First-principles data

GaAs, N migration by the interstitial mechanism, zinc-blende, charge 0, unpaired electrons: 1 by DFT (r2SCAN) → ΔEm for three-dimensional migration 1.20 eV
orthorhombic Sr5Si2I2 (space group #64) by r²SCAN+rVV10 → distance to the convex hull 40 meV atom⁻¹, E_coh 3.44 eV/atom, mass per unit volume 3.81 g cm⁻³, formation enthalpy with spin-orbit coupling -0.959 eV/atom
WZ indium phosphide, [11-20] axis strained uniaxially by -0.8% by Vashishta (force field) → lowest ω_opt(Γ) (< 0 if imaginary) 75.84 cm^-1
cubic RhAl2 (space group #225) by DFT (r2SCAN) → average volume per atom 16 Å³/atom
orthorhombic Mg2PtO4 (space group #74) by DFT (r2SCAN) → effective mass of electrons 0.79 m0
Y3Cu2Ag3 (space group P-62m) by DFT (r2SCAN) → Ag-site Vzz 12.5 ×10²¹ V/m², asymmetry parameter η of the Ag EFG tensor 0.05
rhombohedral Al2O3 (11-23) grown on rock-salt NdN (100) by r²SCAN+rVV10 → work of separation (WoS) 2.12 J/m^2, shortest nearest-neighbor distance across the interface 1.83 Å, interface dipole 0.670 eV
Ta2MoIr (space group P4/mmm) by hybrid DFT (HSE06) → density of electronic states g(E) within roughly 0.2 eV on either side of the Fermi level 0.481 states/eV per atom, average Fermi velocity 5.378 10⁵ m/s, modulus of rigidity (Hill average) 91.30 GPa, VRH Young's modulus 246.3 GPa, elastic tensor component C11 363.4 GPa, elastic tensor component C12 264.5 GPa
triclinic KOsH2Cl8 (space group #2) by hybrid DFT (HSE06) → calculated Eg^dir 2.35 eV
ZnIn2Se4 (space group P3m1) by r²SCAN+rVV10 → distance to the convex hull 64 meV atom⁻¹, E_coh 3.21 eV/atom, mass per unit volume 5.56 g cm⁻³ [measured: ZnIn2Se4 (defect chalcopyrite, I-4): density 5.44 g/cm³]
monoclinic Na4SiCN4 (space group #12) by DFT (PBEsol) (remark: without LO-TO splitting) → highest optical phonon frequency at Γ 1955 cm^-1
hexagonal ordered Ti2Ga0.5Al0.5N (space group #187), (11-20) facet, film thickness 7.4 Å by DFT-LDA (remark: doubtful: it includes the strain energy of another functional's geometry) → surface energy γ 2.7 J/m^2
CaIr2O6 (space group Pnma) by DFT (r2SCAN) → N(EF) 0.28 per eV per atom
cubic magnesium scandium sulfide (MgSc2S4) (space group #227), free carriers (electrons) by HSE06+SOC → maximum power factor divided by relaxation time at 300 K 7.3 ×10¹⁰ W/(m K² s), maximum power factor divided by relaxation time at 600 K 27 ×10¹⁰ W/(m K² s), maximum power factor divided by relaxation time at 900 K 51 ×10¹⁰ W/(m K² s)
tetragonal barium selenate (BaSeO4) (space group #88) by DFT (r2SCAN) → ΔEf -1.9 eV/atom [measured: BaSeO4 (Pnma): formation enthalpy -1144 kJ/mol, or -1.976 eV/atom (298.15 K, calorimetry of Selivanova et al.)]
monoclinic CoAlO3 (space group #12) by r²SCAN+U → mass per unit volume 4.77 g cm⁻³, signed distance to the hull of all other phases (positive above) 88 meV atom⁻¹
monoclinic manganese phosphorus trisulfide (MnPS3) (space group #12) by DFT (PBEsol) → μ_spin(Mn) 4.06 μ_B [measured: ordered moment 4.43 μB (for Mn, by neutron diffraction)]
tetragonal Y4RhIr3 (space group #123) by DFT (r2SCAN) → spectral position of the reflectivity minimum 480 nm, reflectivity at the dip wavelength 30 %
Mg2Fe3Ge (space group P63/mmc) by DFT (r2SCAN) → ε2^inter(3 eV) 16, ε2^inter(5 eV) 9.6
Tc2C (space group P63/mmc) by DFT (r2SCAN) → nearest-neighbour Tc–C distance 2.14 Å
trigonal RbLiCrO4 (space group #159) by DFT (r2SCAN) → Li quadrupolar coupling magnitude 0.031 MHz, highest zero-field quadrupole resonance frequency of the Li nuclei 0.015 MHz, Cr-site Vzz 0.58 ×10²¹ V/m², asymmetry parameter η of the Cr EFG tensor 0.00, Cr quadrupolar coupling magnitude 2.10 MHz, highest zero-field quadrupole resonance frequency of the Cr nuclei 1.05 MHz
Ge5Se7 (space group C2/m), +2% uniaxial strain along [100] by WC (remark: doubtful) → density of electronic states g(E) within roughly 0.4 eV on either side of the Fermi level 0.299 states/eV per atom
orthorhombic magnesium metavanadate (MgV2O6) (space group #38) by DFT (r2SCAN) → electron effective mass me* along the b direction 1.7 m0, me* along a 1.7 m0, effective electron mass in the c direction 19 m0
La2ScTaO7 (space group Imma) by DFT (r2SCAN) → ⟨q_Bader⟩(La) 2.16 e, ⟨q_Bader⟩(Sc) 2.14 e, ⟨q_Bader⟩(Ta) 3.04 e, ⟨q_Bader⟩(O) -1.36 e
Ga5P2As3 (space group I-4m2), on the lattice of In5P2As3 by DFT (r2SCAN) → mean nearest-neighbour distance 2.604 Å, ⟨d⟩ from the Ga site to its 4 NNs 2.610 Å
interface of GaSb with MgS0.4375Te0.5625, coherently strained to (110)-oriented GaSb by HSE06+SOC → valence band offset of GaSb with respect to MgS0.4375Te0.5625 1.765 eV, calculated bandgap of GaSb 0.593 eV, calculated bandgap of MgS0.4375Te0.5625 2.817 eV
hexagonal AuIn (space group #194), (10-10) facet, film thickness 7.4 Å by PET-OMat-S (machine-learned potential) → surface energy γ 0.5 J/m^2
hexagonal Zr9Mo4O3 (space group #194), (11-20) facet, a half-occupied layer of Zr termination above Mo by DFT (r2SCAN) → workfunction 3.3 eV
Rh3PtAl4 (space group Pmmm), at 3 GPa by DFT (r2SCAN) → lowest ω_opt(Γ) (< 0 if imaginary) 99.66 cm^-1
hexagonal Y10Ge3As3 (space group #189) by DFT (r2SCAN) → number of electrons per f.u. not assigned to any atom 0.80
rhombohedral CsTl2UCl6 (space group #146) by r²SCAN+U shifted to the HSE06 gap → direct absorption onset at α = 1 μm⁻¹ 2.94 eV, calculated absorption onset relative to the band gap 0.09 eV, direct absorption onset at α = 10 μm⁻¹ 3.61 eV, direct optical absorption coefficient α at λ = 589 nm 0.00 per μm, limiting efficiency of a 0.5-micrometre-thick solar cell based on the direct absorption spectrum 5.1 %
B11 TiAu (space group #129), Zr atom occupying an Au lattice site, with 12.5% zirconium by N12 → density of electronic states g(E) within roughly 0.4 eV on either side of the Fermi level 0.907 states/eV per atom